Compound  Symmetry  System  Method  Remark  Result  experiment
HfZrNi2Cu2Al2  P-4m2  -  r2SCAN meta-GGA  -  plasma energy 3.60 eV; root-mean-square Fermi velocity 4.29 ×10⁵ m/s; product of resistivity and mean free path 16.8 ×10⁻¹⁶ Ω m²; min. plasma freq. 3.60 eV; largest principal plasma frequency 3.62 eV; ρλ along the most favorable axis 16.7 ×10⁻¹⁶ Ω m²  -
Si0.34375Ge0.65625–Si0.90625Ge0.09375 heterointerface grown on Si(001)  -  -  HSE06 + spin-orbit coupling  -  ΔE_c (Si0.90625Ge0.09375 relative to Si0.34375Ge0.65625) -0.211 eV; ΔE_v (Si0.34375Ge0.65625 relative to Si0.90625Ge0.09375) 0.589 eV; calculated band gap E_g of Si0.34375Ge0.65625 0.668 eV; calculated band gap E_g of Si0.90625Ge0.09375 1.05 eV  -
monoclinic Sn3SrS4  Pm  -  r2SCAN+rVV10  -  effective electron mass in the b direction 0.26 m₀; m_e* at 8° from [101] 0.28 m₀; m_e* at 10° from [10−1] 0.57 m₀  -
monoclinic BeTlRbCl4  P21/m  -  r2SCAN+rVV10  -  VB1–VB2 splitting 0.00 eV  -
Li6Br5Cl  C2/m  -  r2SCAN meta-GGA  -  V_zz at the Cl nucleus 0.111 ×10²¹ V/m²; Cl quadrupolar asymmetry parameter η_Q 0.37; magnitude of the Cl quadrupole coupling constant 0.220 MHz; highest zero-field quadrupole resonance frequency of the Cl nuclei 0.112 MHz  -
monoclinic NbCuO3  P21/c  -  r2SCAN meta-GGA  -  phonon cutoff frequency 806 cm^-1; average phonon frequency ⟨ω⟩ 317 cm^-1; Θ_D from the first moment of the phonon DOS 608 K; largest gap in the phonon spectrum 0 cm^-1; zero-point vibrational energy 58.9 meV/atom; specific heat capacity at constant volume c_V (T = 298 K) 0.488 J g⁻¹ K⁻¹  -
ω-Nb  P6/mmm  +1.5% uniaxial strain along [1-100]  HSE06 hybrid DFT  -  frequency of the lowest Γ-point optical mode (negative values denote imaginary frequencies) -162.0 cm^-1  -
trigonal Ti6O  P-31m  -2% isotropic strain within the (11-20) plane  DFT (PBEsol)  -  frequency of the lowest Γ-point optical mode (negative values denote imaginary frequencies) 145.9 cm^-1  -
monoclinic ordered Rb0.5Na0.5RuO4  P2/c  -  r2SCAN meta-GGA  -  hole effective mass at 10° from the c* axis 7.3 m₀; m_h at 10° to [100] 16 m₀  -
Cs3SrCr2Br9  P-3m1  -  r2SCAN+U+rVV10  -  magnitude of the Cr quadrupole coupling constant 0.162 MHz; highest zero-field quadrupole resonance frequency of the Cr nuclei 0.081 MHz  -
orthorhombic PbSrSiO4  P212121  -  r2SCAN meta-GGA  -  calculated direct band gap 4.29 eV; calculated E_gap with SO coupling 3.82 eV  -
triclinic Cd(C4H3N2Cl)2(SCN)2  P-1  -  r2SCAN+rVV10  -  elastic constant C24 -2.2 GPa; elastic constant C25 -2.4 GPa; elastic constant C26 0.9 GPa; elastic constant C34 -4.8 GPa; elastic constant C35 6.1 GPa; elastic constant C36 -2.6 GPa  -
tetragonal Ag2NaCl3  I4/mmm  (100) surface plane, slab thickness = 7.8 Å  DFT (PBEsol)  -  calculated direct gap E_g,dir 1.611 eV  -
Sr2MgH6  P-3m1  -  DFT (PBEsol)  -  a-axis lattice constant 5.412 Å; unit cell dimension c 4.148 Å; mass density 3.244 g/cm³; nearest-neighbor distance averaged over all atoms 2.074 Å  a = 5.561, c = 4.171 Å (293 K, powder diffraction)
orthorhombic PdCs2Sb2  Cmcm  -  r2SCAN + spin-orbit coupling  The undoped crystal's own electrons and holes change the coefficient by 10 μV/K or more up to 10¹⁹ per cm³ at 900 K, and the second set's often at heavier doping and lower temperature too. Those values, of which some even have their sign reversed, hang on the gap, and on giving electrons and holes the same relaxation time. HSE06 gives these bands a gap of 1.23 eV  S (undoped, 600 K) -437 μV/K; S (undoped, 900 K) -359 μV/K  -
In2Te5  I4/m  -  r2SCAN + spin-orbit coupling  The undoped crystal's own electrons and holes change the coefficient by 10 μV/K or more up to 10¹⁸ per cm³ at 900 K, and the second set's often at heavier doping and lower temperature too. Those values hang on the gap, and on giving electrons and holes the same relaxation time. r2SCAN usually makes a gap too narrow. HSE06 gives these bands a gap of 1.45 eV  intrinsic electrical conductivity in the a direction divided by the relaxation time at 600 K 0.00018 ×10¹⁸ per Ω m s; intrinsic electrical conductivity in the a direction divided by the relaxation time at 900 K 0.015 ×10¹⁸ per Ω m s; c-axis electrical conductivity per relaxation time σ/τ of the undoped material at 600 K 0.00027 ×10¹⁸ per Ω m s; c-axis electrical conductivity per relaxation time σ/τ of the undoped material at 900 K 0.021 ×10¹⁸ per Ω m s  -
orthorhombic MoTaTi2  Immm  -  r2SCAN meta-GGA  -  450 nm reflectance 49 %; 550 nm reflectance 52 %; 633 nm reflectance 58 %; 650 nm reflectance 59 %  -
tetragonal PtCs2BrCl5  I4mm  -  r2SCAN+rVV10  -  m*_DOS (electrons) 0.89 m₀; effective conduction band density of states (300 K) 2.1e+19 cm⁻³; E_CB2 − E_CB1 0.71 eV; effective mass of holes 4.6 m₀; DOS effective mass m*_DOS (holes) 7.6 m₀; VB effective density of states at room temperature 5.2e+20 cm⁻³  -
monoclinic ordered AgIn0.5Ga0.5SeTe  C2  -  MS-PBEl  -  enthalpy of formation -0.33 eV atom⁻¹  -
monoclinic InPd2Sr8  C2/m  -  r2SCAN meta-GGA  -  mean net atomic charge of Sr from Bader analysis 0.98 e; mean net atomic charge of Pd from Bader analysis -2.60 e; mean net atomic charge of In from Bader analysis -2.67 e  -
tetragonal SnFeYLa2  P4/mmm  -  r2SCAN meta-GGA  -  mean net atomic charge of La from Bader analysis 0.92 e; mean net atomic charge of Y from Bader analysis 1.48 e; mean net atomic charge of Fe from Bader analysis -1.33 e; mean net atomic charge of Sn from Bader analysis -1.98 e  -
TlSbTe2  R3m  -  HSE06 hybrid DFT  -  mass density 7.001 g/cm³; nearest-neighbor distance averaged over all atoms 3.137 Å; a-axis lattice constant 4.395 Å; unit cell dimension c 24.72 Å; average distance from the Sb site to its 6 nearest neighbors 3.075 Å  TlSbTe2 (R-3m): density 7.34 g/cm³ (X-ray density)
tetragonal Ru4TaSc3  I4/mmm  -  r2SCAN meta-GGA  -  volume-normalised absorption cross-section of a small spherical particle in water over 400–700 nm 11 μm²/μm³; volume-normalised absorption cross-section of a small spherical particle in water over 700–1350 nm 7.3 μm²/μm³  -
ZrFe2Si  Fm-3m  neutral Fe-on-Si antisite, 32-atom cell  DFT (PBEsol)  doubtful: the moment doesn't fit the electron count, so bands are partly filled on this k-mesh  total spin magnetic moment of the cell 4.893 μ_B; maximum local spin moment 2.962 μ_B  -